Simulation summary

HSE06 run on Sb2SrZn2 (P4/nmm, tetragonal) finished: theoretical band-gap energy = 0.0 eV; vs expt.: Sb2SrZn2 (P-3m1): band gap = 0.27 eV (polycrystal, thermal gap from the Seebeck maximum)
optB86b-vdW run on AlIrTi (P-62m, hexagonal) finished: theoretical band-gap energy = 0.0 eV